MgCr2HfS6 [R3] / DFT (r2SCAN) / cohesive energy with spin-orbit coupling 4.55 eV/atom
Na4PbSe6Si2 [C2] / r2SCAN+rVV10 / mean Bader basin volume (Na) 9.7 Å³ / mean Bader basin volume (Pb) 26.2 Å³ / mean Bader basin volume (Si) 10.8 Å³ / mean Bader basin volume (Se) 39.1 Å³
4H-NbSe2 [P-6m2] / r2SCAN+rVV10 / volume 22.4 Å³ per atom [measured: volume 22.24 Å³/atom (diffraction)]
Sr2CoUO6 [P21/c], at 300 K / r2SCAN+U / frequency below which heat is carried in 100 nm grains (50%) 66 cm-1 / frequency below which heat is carried in 100 nm grains (90%) 468 cm-1
Sn2TaTi5 [I4/mmm] / DFT (r2SCAN) / formation energy -0.25 eV per atom
Ca2GeSi [Amm2] / DFT (r2SCAN) / field gradient Vzz (Ge) -9.57 ×10²¹ V/m² / field gradient's asymmetry (Ge) 0.72 / quadrupole coupling size (Ge) 45.4 MHz / highest NQR line (Ge) 7.23 MHz / field gradient Vzz (Si) -3.90 ×10²¹ V/m² / field gradient's asymmetry (Si) 0.80
C18H14O3 [P-1] / r2SCAN+rVV10 / electron mass (at 5° from the normal to the bc plane) 1.2 m_e / electron mass (at 4° from b) 3.7 m_e
largely disordered Be3Hf/amorphous Al2O3 gate stack, interfacial oxygen 7 nm⁻² / DFT (r2SCAN) (remark: a learned potential made the glass; this method failed its lab check) / effective work function 3.567 eV